cubic Rb2RhInH6 (Fm-3m, cubic) was studied in HSE06, where its computed band gap equals 1.5 eV.
Within VASP (PBE+U), Sr in Ga30In6N36 is found to have a trap energy E_T − E_V of 0.8708 eV, a hole capture barrier of 0.0852 eV, a log10 of the hole-capture rate coefficient of -6.70 cm³/s and a radiative capture coefficient for electrons of 0.0576 10⁻¹³ cm³/s.
LuSF (R-3m) was studied in r2SCAN, where its ρ equals 6.84 g/cm3, its energy relative to competing phases equals 14 meV atom⁻¹ and its cohesive energy of the solid equals 5.95 eV per atom. In experiments on LuSF (hexagonal β, P63/mmc), the density is 6.73 g/cm³ (X-ray density).
Nb2CS MAX phase (P63/mmc) was studied in PBEsol, where its average DOS within approximately ±0.2 eV of the Fermi level equals 0.417 states/eV per atom.
Within r2SCAN+rVV10, hexagonal Li3PS4 (P63mc, hexagonal) is found to have a net magnetic moment μ of 0.0 μB per atom.
cubic NiSi2 (Fm-3m, cubic) (at p = 5 GPa) was studied in r2SCAN, where its electron-phonon mass enhancement parameter λ equals 0.255 and its electron mean free path at 300 K equals 15.13 nm.
orthorhombic LiCu2VSe4 (Pma2, orthorhombic) was studied in HSE06, where its computed smallest direct band-gap energy E_g,dir equals 1.72 eV.
cubic BiWO3 (Pm-3m, cubic) was studied in PBEsol, where its current spin polarization (I_maj − I_min)/(I_maj + I_min) equals 0.0 %.
Within GW (G₀W₀@PBE), wurtzite AlN (P63mc, hexagonal) (at p = 4.5 GPa) is found to have a computed band gap of 5.9 eV. Experiment gives AlN (wurtzite, P63mc) at ambient pressure a band gap of 6.2 eV (298 K).
Within r2SCAN+rVV10, hexagonal ordered Rb0.5K0.5Te (P63/mmc, hexagonal) (temperature: 300) is found to have a τ_4ph⁻¹/τ_tot⁻¹ for heat-carrying modes (r2SCAN-BTE, T = 300 K) of 17 % and a thermal-conductivity-weighted median phonon mean free path at 300 K from r2SCAN BTE calculations of 9.0 nm.
Within r2SCAN, a free-standing 2D crystal of hexagonal BN (P-6m2, hexagonal) (1 monolayer) is found to have a surface electron affinity (EA) of 0.8 eV. When BN (cubic, F-43m) is measured, the surface electron affinity is -0.3 eV.
Within HSEsol, orthorhombic LiTl2F3 (Cmcm, orthorhombic) is found to have a net magnetic moment μ of 0.0 μB per atom.
RbHgI3 (Ama2) was studied in r2SCAN+rVV10, where its net magnetic moment μ equals 0.0 μB per atom.
rhombohedral La2TeBr2 (R-3m, rhombohedral) was studied in r2SCAN+rVV10, where its ρ equals 5.49 g/cm3, its energy relative to competing phases equals 37 meV atom⁻¹, its cohesive energy of the solid equals 4.73 eV per atom and its density of states at the Fermi energy equals 0.45 per eV per atom.
Within HSE06+D3, triclinic C4H2N2S2 (P-1, triclinic) is found to have an atomic volume of 13 Å³/atom.
Ta4AlC5 (I4/m) was studied in PBE, where its atomic volume equals 11 Å³/atom.
Within r2SCAN+rVV10, orthorhombic K2PdP2 (Cmcm, orthorhombic) is found to have a ρ of 3.10 g/cm3, a cohesive energy of the solid of 3.09 eV per atom and a density of states at the Fermi energy of 0.378 per eV per atom. Experiment gives it a density of 3.142 g/cm³ (K2PdAs2 type, X-ray).
LiFeNbO4 (Cm) was studied in r2SCAN+U, where its ρ equals 4.67 g/cm3 and its energy relative to competing phases equals 43 meV atom⁻¹.
Mg2AuGa3 (P63/mmc) was studied in r2SCAN, where its ρ equals 7.10 g/cm3, its cohesive energy of the solid equals 2.77 eV per atom and its density of states at the Fermi energy equals 0.258 per eV per atom.
Within HSEsol, zinc-blende ZnSe (F-43m, cubic) (under biaxial strain of +1% in the (111) plane) is found to have a computed band gap of 2.3 eV. In the lab, unstrained ZnSe (F-43m) shows a band gap of 2.7 eV (bulk).
orthorhombic MnCo2B (Pnma, orthorhombic) was studied in r2SCAN, where its net magnetic moment μ equals 1.5 μB per atom.
Within PBE, tetragonal NpAs2 (P4/nmm, tetragonal) is found to have an atomic volume of 21 Å³/atom. As measured, it has a volume of 20.95 Å³/atom (diffraction).
Ag2YBiS4 (Imma) was studied in r2SCAN, where its computed smallest direct band-gap energy E_g,dir equals 1.84 eV.
Within r2SCAN+D3(BJ), NaCl-type SrTe is found to have an atomic volume of 37 Å³/atom.